| Formula | Symmetry | experiment | Theory | V/N [Å³/atom] |
|---|---|---|---|---|
| MgGeO3 | No. 11 | MgGeO3 (C2/c): volume 10.88 Å³/atom (293 K, diffraction) | SevenNet-0+D3(BJ) (machine-learned potential) | 12.1 |